DFT results

1. 3R-MoSe2 in R3m: GFN1-xTB (tight binding) (remark: doubtful: it relaxed to a cell whose proportions differ from the given one's by over 8%) theoretical E_gap 1.0 eV; vs observed: MoSe2 (3-layer polytype, R3m): optical gap 1.4 eV (nanostructure, 2 layers, 4 K, photoluminescence)
2. ZnY3N in Pm-3m, cubic: hybrid DFT (HSE06) theoretical E_gap 0.0 eV
3. chalcopyrite silver indium selenide: M06-SX theoretical E_gap 1.2 eV; vs observed: band gap 1.24 eV (chalcopyrite, 300 K)
4. BaCu3S3 in R-3: hybrid DFT (HSE06) theoretical E_gap 0.0 eV
5. B2 RhAl in Pm-3m: TPSS theoretical E_gap 0.0 eV
6. KLi2BO3 in Pnma, orthorhombic: hybrid DFT (HSE06) theoretical E_gap 6.0 eV
7. Ti2W2Cu3 in P3m1, trigonal, keeping the Ta2Ti2Cu3 lattice: HISS theoretical E_gap 0.0 eV
8. cubic perovskite strontium metasilicate: DFT (LDA) theoretical E_gap 2.7 eV
9. double perovskite Ba2ZnMoO6: hybrid DFT (HSE06) theoretical E_gap 3.6 eV
10. NaBaAgHfSe4 in I-4, tetragonal: HISS theoretical E_gap 2.8 eV
11. Ba2InO3Br in P4/nmm, tetragonal: GW (G0W0@r²SCAN) theoretical E_gap 3.7 eV
12. Li2Ba2BiP in P-6m2, hexagonal: hybrid DFT (HSE06) theoretical E_gap 1.2 eV
13. Pb8HfZr4Ti3O24 in I4mm: r²SCANh theoretical E_gap 3.4 eV
14. CeB2C in R-3m, rhombohedral: DFT (r2SCAN) theoretical E_gap 0.0 eV
15. Ba3Sb2 (tribarium diantimonide) in P-3m1, trigonal: hybrid DFT (HSE06) theoretical E_gap 0.6 eV
16. SiS2 in Pna21: DFT (LDA) theoretical E_gap 2.8 eV
17. Cr3FeAl4 in P4/mmm, tetragonal: vdW-DF-C09 (remark: not the ground state) theoretical E_gap 0.0 eV
18. TiZr2Al in I4/mmm, tetragonal, keeping the ScZr2Al lattice: PBEsol+DMFT theoretical E_gap 0.0 eV
19. face-centered cubic iridium, (110)-plane biaxial strain: +3%, cell clamped out of plane: MN12-SX theoretical E_gap 0.0 eV; vs observed: unstrained Ir (Fm-3m): band gap 0 eV (a metal, no gap)
20. CsCdIBr2 in P21/m, monoclinic: hybrid DFT (HSE06) theoretical E_gap 4.0 eV
21. MgSc3Co2 in P4/mmm: hybrid DFT (HSE06) theoretical E_gap 0.0 eV
22. RuAsSe in P21, monoclinic, +3% (001) biaxial strain: hybrid DFT (HSE06) theoretical E_gap 1.7 eV
23. C14H20N2S2 in P21/c, monoclinic: r²SCAN+rVV10 theoretical E_gap 2.6 eV
24. NaMoAs in P63/m, hexagonal: hybrid DFT (HSE06) theoretical E_gap 0.2 eV
25. SrMnBi2 in I-4m2, at 6 GPa: DFT-PBEsol theoretical E_gap 0.0 eV
26. Cs2CuPbF6 in Fm-3m, cubic, keeping the Cs2AgPbF6 lattice: AM05+U+SOC theoretical E_gap 0.0 eV
27. BaTaO3 in Cmmm, on the lattice of SrTaO3: DFT (r2SCAN) theoretical E_gap 0.0 eV
28. GaAlO3 in C2/m, monoclinic: hybrid DFT (HSE06) theoretical E_gap 5.2 eV; vs observed: GaAlO3 (alloy, R-3c): band gap 6.45 eV (film, XPS energy-loss onset)
29. Zr3S2Se4 in R3, rhombohedral: r²SCAN+D3(BJ) theoretical E_gap 0.8 eV
30. Hf6InN in R-3, rhombohedral: DFT (r2SCAN) theoretical E_gap 0.0 eV
31. MgIr2Se6 in Cmmm, orthorhombic: r²SCAN+rVV10 theoretical E_gap 0.0 eV
32. YbLu2Po4 in P2/m, monoclinic: hybrid DFT (HSE06) theoretical E_gap 0.7 eV